DFT results

Li<sub>4</sub>HfVO<sub>6</sub> (C2); HSE06; calculated E<sub>g</sub> 3.07 eV
Mg<sub>2</sub>FeH<sub>6</sub> (Fm-3m); HSE06; calculated E<sub>g</sub> 4.25 eV
AgAu<sub>8</sub>Zn<sub>6</sub> (R-3); r²SCAN; calculated E<sub>g</sub> 0.00 eV
Mg<sub>2</sub>PtAl (P6<sub>3</sub>/mmc); PBEsol; calculated E<sub>g</sub> 0.00 eV
Tl<sub>2</sub>SnI<sub>4</sub> (Cmmm); r2SCAN+rVV10; calculated E<sub>g</sub> 2.11 eV
RbBa<sub>3</sub>SbO<sub>6</sub> (R-3c); HSE06; calculated E<sub>g</sub> 4.26 eV
(NH4)3MgZn4Ga2F15 (C2); HSEsol; calculated E<sub>g</sub> 5.46 eV
C<sub>7</sub>H<sub>5</sub>N (C2/c); r2SCAN+rVV10; calculated E<sub>g</sub> 3.50 eV
10H-SiC (P3m1), -0.5% biaxial strain in the (10-10) plane; DD-r2SCANH; calculated E<sub>g</sub> 3.24 eV [observed: unstrained SiC (6H, P63mc): band gap 3.0 eV (300 K)]
Sr<sub>3</sub>AlN<sub>3</sub> (P6<sub>3</sub>/m); HSE06; calculated E<sub>g</sub> 1.37 eV
Cs2RuF8 (C2/m, no. 12); HSE06; calculated E<sub>g</sub> 3.42 eV
TiO<sub>2</sub> (P6<sub>3</sub>/mmc), at 4 GPa; r2SCANh; calculated E<sub>g</sub> 4.83 eV [observed: TiO2 (anatase, I41/amd) at ambient pressure: band gap 3.2 eV]